DFT (r2SCAN) predicts that LaY2Au2 (P4/mbm, tetragonal) has a formation enthalpy of -0.71 eV atom⁻¹.

PET-OMAD-S (machine-learned potential) predicts that Rb2LiIrI6 (P-3m1, trigonal) has a formation enthalpy of -1.01 eV atom⁻¹.

DFT (r2SCAN) predicts that KSc22C17 (P-1, triclinic) has a formation enthalpy of -0.52 eV atom⁻¹.

r2SCAN+rVV10 gives Fe2HfSe4 (P2/m, monoclinic) a formation enthalpy of -0.79 eV atom⁻¹.

DFT (r2SCAN) predicts that NbVRe2B4 (Amm2, orthorhombic) has a formation enthalpy of -0.55 eV atom⁻¹.

r2SCAN+rVV10 gives SrGdBi (I4/mmm, tetragonal) a formation enthalpy of -0.91 eV atom⁻¹.

DFT (LDA) gives Nd2Te3 (neodymium(III) telluride) (Pnma, orthorhombic) a formation enthalpy of -1.48 eV atom⁻¹. In the lab, Nd2Te3 (phase not stated) shows a formation enthalpy of -190 kcal/mol (298 K).

DFT (r2SCAN) gives Pd7InGa2 (I4/mmm, tetragonal) a formation enthalpy of -0.53 eV atom⁻¹.

DFT (r2SCAN) predicts that Ni3Ga2S2 (R-3m, rhombohedral) has a formation enthalpy of -0.42 eV atom⁻¹.

DFT (r2SCAN) gives LuGa3C3 (Cc) a formation enthalpy of 0.19 eV atom⁻¹.

DFT (r2SCAN) predicts that Fe4Ni6Pt3 (I-43m) has a formation enthalpy of -0.07 eV atom⁻¹.

DFT-PBEsol gives UTi2O6 (C2/m, monoclinic) a formation enthalpy of -3.19 eV atom⁻¹. When it is measured, the formation enthalpy is -2978 kJ/mol, or -3.429 eV per atom (for the composition U₀.₉₇Ti₂.₀₃O₆, at 298 K, by oxide melt solution calorimetry).

BEEF-vdW predicts that Sr2TlTaO6 (Fm-3m) has a formation enthalpy of -2.42 eV atom⁻¹.

DFT (r2SCAN) gives Cs2NbF6 (Cmcm, orthorhombic) a formation enthalpy of -3.28 eV atom⁻¹.

DFT (r2SCAN) gives Mg2Ti3O8 (P63mc, hexagonal) a formation enthalpy of -3.21 eV atom⁻¹.

DFT (r2SCAN) predicts that Cr2AlC (chromium aluminum carbide) (R3m, rhombohedral) has a formation enthalpy of -0.08 eV atom⁻¹.

DFT (r2SCAN) gives BaNiCuAl5 (Imm2, orthorhombic) a formation enthalpy of -0.39 eV atom⁻¹.

r2SCAN+U gives FeMoO3 (Pnma, orthorhombic) a formation enthalpy of -1.80 eV atom⁻¹.

r2SCAN+rVV10 predicts that NaCuSnCl6 (P-31c) has a formation enthalpy of -1.28 eV atom⁻¹.

r2SCAN+U predicts that CrZrVO6 (P42nm, tetragonal) has a formation enthalpy of -2.75 eV atom⁻¹.

BEEF-vdW predicts that In2Zr2Se3S3 (Pm, monoclinic) has a formation enthalpy of -0.90 eV atom⁻¹.

DFT-PBEsol predicts that Hg2GeSnBi4 (I-4, tetragonal) has a formation enthalpy of 0.17 eV atom⁻¹.

DFT (r2SCAN) gives GdAlNb2O6 (C2/m, monoclinic) a formation enthalpy of -3.08 eV atom⁻¹.

optB88-vdW gives K4Na2Li2Te3Se (Fmm2) a formation enthalpy of -1.14 eV atom⁻¹.